PBEsol predicts that tetragonal LaNi2Si2 in I4/mmm, No. 139 has a lowest Γ-point phonon frequency excluding acoustic modes (imaginary reported as negative) of 91.71 cm-1.
r2SCAN+D4 predicts that GaAl3N2As2 in Cm (-1.5% biaxial strain in the (010) plane) has a computed smallest direct gap of 0.582 eV.
GFN1-xTB (tight binding) gives trigonal Ga8P4As3Sb in P3m1, No. 156 (uniaxial strain ∥ [11-20]: +2%, transverse dimensions constant) an E_strain of 2.982 meV atom⁻¹ and a uniaxial stress (tension positive) of 2.009 GPa.
r2SCAN predicts that a (100)-oriented surface of orthorhombic FeCoSi in Pnma, No. 62 has a workfunction of 4.41 eV.
Measurements on unstrained MnPd (Pm-3m) find a volume of 15.63 Å³/atom (diffraction). r2SCAN predicts that CsCl-type MnPd (-1% equibiaxial strain in (110)) (remark: not the ground state) has a volume per atom of 14.9 Å3/atom.
r2SCAN predicts that rhombohedral Zr3Co8Zn in R3m, No. 160 has a volume per atom of 13.5 Å3/atom.
r2SCAN with HSE06's shift gives glassy As33Se67 (at.%) (remark: a learned potential made the glass) a refractive index n at λ = 1550 nm of 2.791.
r2SCAN predicts that Pt substituting for Pd (9-fold site) in Pd3Te2 in Cmcm (5.56% Pt) has a mean density of states in a window of roughly ±0.4 eV centred on EF of 0.527 states/eV per atom.
r2SCAN+rVV10 predicts that monoclinic K2La2PaS6 in C2/m, No. 12 has a formation enthalpy of -2.10 eV per atom.
r2SCAN predicts that trigonal Sr3Ca2Pt4Zn2P6 in P-3m1, No. 164 has a formation enthalpy of -1.12 eV per atom.
HSE06 predicts that europium incorporated on the titanium site (Eu_Ti) in glassy O66.67Ti33.33 (remark: this method failed its lab check; a learned potential made the glass) has a SD of the (0/-1) level above EV over sites of 0.17 eV and a SD of the (-1/-2) level above EV over sites of 0.31 eV.
r2SCAN+rVV10 gives Ce2H2ICl3 in P3m1 an EFG tensor eigenvalue Vzz for I of 8.27 ×10²¹ V/m², an asymmetry parameter η of the I EFG tensor of 0.08, a magnitude of the I quadrupole coupling constant of 138 MHz and a highest I NQR frequency of 41.2 MHz.
WC gives cubic TmAl3 in Pm-3m, No. 221 a total magnetic moment per atom of 0.31 μB/atom.
r2SCAN gives a (001)-oriented surface of orthorhombic MoCo in Cmme, No. 67 a workfunction of 4.49 eV.
r2SCAN+U gives monoclinic Rb2Ni(SeO4)2·6H2O in P21/c, No. 14 a magnetic polarization J of 0.066 T.
r2SCAN+rVV10 shifted to the HSE06 gap predicts that monoclinic Hg(PF6)Cl in C2, No. 5 has a zero-frequency electronic refractive index of 1.66, a clamped-ion dielectric permittivity ε(∞) of 2.76, a n at 589 nm of 1.70, a Δn (long-wavelength limit) of 0.335, a birefringence at a wavelength of 589 nm of 0.393 and an Abbe number of 24.